Calculated properties

[PBEsol+DMFT] PtCo3 in Pm-3m: γ_el = 60.48 mJ/(mol K²)
[r²SCAN+rVV10] ScTi4Te8 in R-3m: E_above_hull = 49 meV atom⁻¹, cohesive energy per atom = 4.30 eV atom⁻¹, total density of states (TDOS) at E_F = 0.42 per eV per atom, Sommerfeld parameter γ from the bare DOS at E_F = 13.0 mJ/(mol K²), mass per unit volume = 5.88 g/cm^3, SOC-corrected formation energy = -0.921 eV atom⁻¹
[r²SCAN+U] K2NaCo(NO2)6 in Fm-3: vibrational entropy S_vib at T = 50 K = 44 J/(mol K), vibrational entropy S_vib at T = 100 K = 152 J/(mol K), vibrational entropy S_vib at T = 200 K = 334 J/(mol K), vibrational entropy S_vib at T = 298 K = 471 J/(mol K), vibrational entropy S_vib at T = 600 K = 761 J/(mol K), vibrational entropy S_vib at T = 1000 K = 1012 J/(mol K)
[PBEsol+DMFT] SrRu2GeP in I4mm: γ_el = 5.705 mJ/(mol K²)
[r²SCAN] BiMg2IrO8 in Cmmm: E_above_hull = 62 meV atom⁻¹, cohesive energy per atom = 4.43 eV atom⁻¹, total density of states (TDOS) at E_F = 0.15 per eV per atom, Sommerfeld parameter γ from the bare DOS at E_F = 4.2 mJ/(mol K²), mass per unit volume = 6.91 g/cm^3, SOC-corrected formation energy = -1.439 eV atom⁻¹
[r²SCAN] MgRuIrO6 in P-31c: vibrational entropy S_vib at T = 50 K = 4.5 J/(mol K), vibrational entropy S_vib at T = 100 K = 24.3 J/(mol K), vibrational entropy S_vib at T = 200 K = 82.8 J/(mol K), vibrational entropy S_vib at T = 298 K = 141.3 J/(mol K), vibrational entropy S_vib at T = 600 K = 273.6 J/(mol K), vibrational entropy S_vib at T = 1000 K = 382.5 J/(mol K)
[PBEsol+DMFT] Co4NiCu3 in R-3m: γ_el = 130.56 mJ/(mol K²)
[r²SCAN, harmonic] BeAl2SiN4 in Pmn21: ratio of upper to lower edge energy of the lowest-energy phonon gap with the r2SCAN meta-GGA (taken as 1 if gapless) = 1, zero-point energy (ZPE) calculated with r2SCAN = 106.8 meV atom⁻¹, phonon entropy at 298 K calculated with r2SCAN = 69.6 J/(mol K)
[r²SCAN] La5B2N6 in C2/m: E_above_hull = 0.0 meV atom⁻¹, cohesive energy per atom = 6.21 eV atom⁻¹, total density of states (TDOS) at E_F = 0.09 per eV per atom, Sommerfeld parameter γ from the bare DOS at E_F = 2.9 mJ/(mol K²), mass per unit volume = 6.56 g/cm^3; vs experiment: La5B2N6 (monoclinic): density = 6.55 g/cm³ (X-ray density)
[r²SCAN] La3Ga4Sn2 in C2/m: E_above_hull = 6 meV atom⁻¹, cohesive energy per atom = 4.10 eV atom⁻¹, total density of states (TDOS) at E_F = 0.34 per eV per atom, Sommerfeld parameter γ from the bare DOS at E_F = 7.29 mJ/(mol K²), mass per unit volume = 6.65 g/cm^3, SOC-corrected formation energy = -0.810 eV atom⁻¹
[r²SCAN] Nb3B2 in P4/mbm: heat capacity at constant pressure (T = 300 K) = 100.0 J/(mol K), heat capacity per unit mass at 300 K = 0.333 J g⁻¹ K⁻¹, electronic contribution to the heat capacity = 1.0 J/(mol K)
[r²SCAN] CaPd6Sb4 in P-6m2: E_above_hull = 36 meV atom⁻¹, cohesive energy per atom = 3.92 eV atom⁻¹, total density of states (TDOS) at E_F = 0.38 per eV per atom, Sommerfeld parameter γ from the bare DOS at E_F = 9.9 mJ/(mol K²), mass per unit volume = 8.99 g/cm^3, SOC-corrected formation energy = -0.563 eV atom⁻¹
[r²SCAN] Ba3Cu3Sc4O12 in I4/mcm: C_V,m at 50 K = 86 J/(mol K), C_V,m at 100 K = 205 J/(mol K), C_V,m at 200 K = 370 J/(mol K), C_V,m at 298 K = 447 J/(mol K), C_V,m at 600 K = 519 J/(mol K), C_V,m at 1000 K = 537 J/(mol K)
[r²SCAN, harmonic, at constant volume] CoO2 in Pa-3: harmonic heat capacity C_V at 298 K (r2SCAN) = 49.2 J/(mol K)
[r²SCAN] SrAu11Zn in C2/m: E_above_hull = 9 meV atom⁻¹, cohesive energy per atom = 3.41 eV atom⁻¹, total density of states (TDOS) at E_F = 0.27 per eV per atom, Sommerfeld parameter γ from the bare DOS at E_F = 8.3 mJ/(mol K²), mass per unit volume = 15.61 g/cm^3, SOC-corrected formation energy = -0.259 eV atom⁻¹
[r²SCAN+rVV10, harmonic] Sb2Te2S in R-3m: ratio of upper to lower edge energy of the lowest-energy phonon gap with the r2SCAN meta-GGA (taken as 1 if gapless) = 1, zero-point energy (ZPE) calculated with r2SCAN = 19.7 meV atom⁻¹, phonon entropy at 298 K calculated with r2SCAN = 225.0 J/(mol K); vs experiment: standard entropy = 200.2 J/(mol K) (298 K, EMF of concentration cells)
[r²SCAN] Sr3Pt2Ga4 in C2/m: E_above_hull = 38 meV atom⁻¹, cohesive energy per atom = 3.90 eV atom⁻¹, total density of states (TDOS) at E_F = 0.53 per eV per atom, Sommerfeld parameter γ from the bare DOS at E_F = 11.25 mJ/(mol K²), mass per unit volume = 7.13 g/cm^3, SOC-corrected formation energy = -0.762 eV atom⁻¹
[r²SCAN] CuAg8 in P-31m: E_above_hull = 46 meV atom⁻¹, cohesive energy per atom = 2.94 eV atom⁻¹, total density of states (TDOS) at E_F = 0.26 per eV per atom, Sommerfeld parameter γ from the bare DOS at E_F = 5.40 mJ/(mol K²), mass per unit volume = 10.25 g/cm^3
[r²SCAN] MnPd5Al in P4/mmm: E_above_hull = 88 meV atom⁻¹, cohesive energy per atom = 4.38 eV atom⁻¹, total density of states (TDOS) at E_F = 0.38 per eV per atom, Sommerfeld parameter γ from the bare DOS at E_F = 6.23 mJ/(mol K²), mass per unit volume = 9.44 g/cm^3
[r²SCAN] ScRhGa in P-62m: E_above_hull = 41 meV atom⁻¹, cohesive energy per atom = 5.01 eV atom⁻¹, total density of states (TDOS) at E_F = 0.59 per eV per atom, Sommerfeld parameter γ from the bare DOS at E_F = 4.17 mJ/(mol K²), mass per unit volume = 7.19 g/cm^3
[r²SCAN] Ba3Pd3Cu in C2/m: E_above_hull = 50 meV atom⁻¹, cohesive energy per atom = 3.64 eV atom⁻¹, total density of states (TDOS) at E_F = 0.32 per eV per atom, Sommerfeld parameter γ from the bare DOS at E_F = 5.32 mJ/(mol K²), mass per unit volume = 6.71 g/cm^3
[r²SCAN] Pd3Pt3B2 in Cmcm: E_above_hull = 23 meV atom⁻¹, cohesive energy per atom = 5.45 eV atom⁻¹, total density of states (TDOS) at E_F = 0.41 per eV per atom, Sommerfeld parameter γ from the bare DOS at E_F = 7.76 mJ/(mol K²), mass per unit volume = 14.38 g/cm^3, SOC-corrected formation energy = -0.218 eV atom⁻¹
[r²SCAN] Na2Sb2(C2O4)F6 in C2/c: C_V,m at 50 K = 82 J/(mol K), C_V,m at 100 K = 165 J/(mol K), C_V,m at 200 K = 258 J/(mol K), C_V,m at 298 K = 302 J/(mol K), C_V,m at 600 K = 358 J/(mol K), C_V,m at 1000 K = 381 J/(mol K)
[r²SCAN] Sb-substituted Ni3In (2 of 6 In sites): (V_compound − V_elements)/V_elements = -15.71 %, formation enthalpy = -0.0802 eV/atom, formation energy relative to competing phases = 0.0364 eV/atom